Task: estimate the r2SCAN with the coupling to phonons result for Ho4S3 (space group R-3m).
Answer: electronic specific heat coefficient γ calculated with r2SCAN 7.26 mJ/(mol K²)

Task: estimate the vdW-DF-C09 result for tetragonal MnCsSb (space group P4/nmm) (remark: doubtful).
Answer: me* 1.33 mₑ

Q: What does r2SCAN with HSE06 band edges give for Ge_B in trigonal LaSiBO₅ (space group P3₁)?
A: The (+1/−1) transition level above the valence band is 3.64 eV and the (+1/−1) transition level below the conduction band is 3.54 eV.

Q: What does r2SCAN+rVV10 give for orthorhombic Nb₂B₃(010) on a tetragonal Mo₃B₂(100) substrate?
A: The separation work is 5.60 J/m2, the minimum interfacial distance is 2.47 angstrom and the V_CPD is 0.61 eV.

Q: What does r2SCAN+rVV10 with HSE06 band edges give for spinel Mg₂GeO₄(110) on a rhombohedral NaLuS₂(101̄4) substrate?
A: The valence band offset of Mg₂GeO₄ with respect to NaLuS₂ is -2.62 eV and the conduction band offset of Mg₂GeO₄ with respect to NaLuS₂ is -0.623 eV.

Task: estimate the GGA-PBEsol result for tetragonal Zn₄Pd₃Mn (space group P4/mmm) ((001) biaxial strain, ε∥ = +2%, ε⊥ = 0).
Answer: net magnetic moment μ 0.38 μ_B/atom

Task: estimate the r²SCAN result for CuAu-ordered copper aluminum sulfide.
Answer: cell volume per atom 18.3 Å³/atom
Measurements on CuAlS2 (I-42d) find a volume of 18.38 Å³/atom (diffraction).

Q: What does r2SCAN+rVV10 give for orthorhombic Zn₂ICl₃ (space group Pmm2)?
A: The me* is 0.37 mₑ.

Task: estimate the r2SCAN+rVV10 result for orthorhombic Al₃Tc (space group Immm).
Answer: theoretical density 5.15 g/cm^3, energy relative to competing phases 108 meV/atom, cohesive energy (E_coh) 4.83 eV per atom and DOS at EF 0.38 per eV per atom

Q: What does r²SCAN give for Ag2CdO4 (space group I41/a)?
A: The first-order pressure coefficient of the electronic gap is 1.1 meV/GPa, the calculated dE_g/d ln V is -0.14 eV and the bulk modulus of elasticity is 123 GPa.

Task: estimate the HSE result for the (0001) surface of BaPtTeO6 (space group P312) (ending in half a plane of Ba over 3 O, from the bulk band edges).
Answer: surface ionization energy 4.19 eV

Q: What does r²SCAN give for tetragonal Cu₃PdSr₂Sb₄ (space group P4̄m2)?
A: The avg. Bader charge (Sr) is 1.42 e, the avg. Bader charge (Pd) is -0.62 e, the avg. Bader charge (Cu) is -0.15 e and the avg. Bader charge (Sb) is -0.44 e.

Task: estimate the r²SCAN result for hexagonal Hf₄BiS₃ (space group P6̄m2).
Answer: formation energy -1.23 eV per atom

Q: What does LDA+SOC give for SrCaSb (space group I4/mmm)?
A: The G_VRH is 27.02 GPa, the VRH Young's modulus is 65.53 GPa, the elastic stiffness c11 is 67.70 GPa, the elastic stiffness c12 is 22.49 GPa, the elastic stiffness c13 is 17.84 GPa and the elastic stiffness c33 is 92.59 GPa.

Q: What does r²SCAN give for tetragonal Ga₄AuAg₄ (space group I4/mmm)?
A: The interband imaginary permittivity ε″ at 3 eV is 8.9 and the interband imaginary permittivity ε″ at 5 eV is 3.2.

Task: estimate the r2SCAN+rVV10 result for a random alloy of Bi0.467As1.533Te3 (space group R-3m).
Answer: cell volume per atom 30.6 Å³/atom

Q: What does r²SCAN give for tetragonal OsU₂C₂ (space group I4/mmm)?
A: The interband imaginary permittivity ε″ at 3 eV is 17 and the interband imaginary permittivity ε″ at 5 eV is 8.4.

Task: estimate the HSE result for triclinic AuCuAsP₃ (space group P1̄).
Answer: calculated E_gap 0.56 eV

Q: What does r²SCAN give for trigonal Ru₂CaO₆ (space group P3̄1m)?
A: The Ca root mean square displacement (1D RMSD) at 0 K is 0.050 angstrom, the Ru root mean square displacement (1D RMSD) at 0 K is 0.033 angstrom and the O root mean square displacement (1D RMSD) at 0 K is 0.056 angstrom.

Q: What does r²SCAN give for monoclinic Ni₂La₃Si₄ (space group C2/m)?
A: The avg. Bader charge (La) is 1.37 e, the avg. Bader charge (Ni) is -0.80 e and the avg. Bader charge (Si) is -0.63 e.

Q: What does r²SCAN give for orthorhombic Ga₂Ni₂Sr (space group Fddd)?
A: The bulk modulus B0 is 75 GPa.

Task: estimate the r2SCAN+rVV10 result for rhombohedral C₃H₉AlO₉ (space group R3̄).
Answer: number of electrons in occupied 3p states per Al atom 0.8, occupied Al 3p band centre relative to the VBM -5.51 eV, number of electrons in occupied 1s states per H atom 0.5, occupied H 1s band centre relative to the VBM -5.97 eV, number of electrons in occupied 2p states per C atom 2.0 and occupied C 2p band centre relative to the VBM -5.50 eV

Q: What does GGA-PBEsol give for monoclinic BiSbIn₂S₆ (space group Pm)?
A: The one-third of the trace of the high-frequency dielectric tensor is 10.90 and the static refractive index n(0) averaged over directions is 3.302.

Task: estimate the RPA@r2SCAN result for rhombohedral LaFBr₂ (space group R3m).
Answer: formation energy -3.03 eV per atom

Q: What does HSE give for rhombohedral GaMg₂SbO₆ (space group R3)?
A: The calculated E_gap is 4.46 eV.

Q: What does r²SCAN give for monoclinic MoPO₄·H₂O (space group C2/c)?
A: The modulus of rigidity is 34 GPa and the Young modulus is 89 GPa.

Task: estimate the r²SCAN result for orthorhombic BiAu₃Ca (space group Cmcm).
Answer: Vzz(Ca) 1.36 ×10²¹ V/m², calcium electric field gradient (EFG) asymmetry parameter 0.16, unsigned quadrupole coupling constant (QCC) of Ca 1.34 MHz, frequency of the uppermost Ca NQR line 0.287 MHz, Vzz(Bi) 16.1 ×10²¹ V/m² and bismuth electric field gradient (EFG) asymmetry parameter 0.04

Task: estimate the HSE result for rhombohedral BiYBa₂O₆ (space group R3̄).
Answer: formation energy -2.47 eV per atom

Task: estimate the HSE result for the (Mg_Ti + Nb_Ti) complex in rutile titania (remark: sensitive to the host's soft mode).
Answer: spin magnetic moment in the -1 charge state 0 μ_B

Q: What does r2SCAN+rVV10 give for the (110) surface of HgBeTe2 (space group I-42d) (ending in Te over HgBe, from the bulk band edges)?
A: The surface ionization energy is 5.25 eV.

Q: What does r²SCAN give for the (010) facet of orthorhombic Sn₂Nb (space group Fddd) (half a plane of Nb₂Sn₂ termination above Sn)?
A: The displacement of surface niobium atoms away from the middle of the slab is -0.14 angstrom and the displacement of surface tin atoms away from the middle of the slab is 0.13 angstrom.

Q: What does r2SCAN+rVV10 give for hexagonal NdCeH₂Br₄ (space group P6̄m2)?
A: The electron DOS mass mde is 29 mₑ, the effective DOS Nc (T = 300 K) is 4e+21 cm^-3, the energy separation to the next conduction band of the same spin is 0.00 eV, the hole density-of-states effective mass is 18 mₑ, the effective density of states in the valence band at 300 K is 2e+21 cm^-3 and the energy separation to the next valence band of the same spin is 0.00 eV.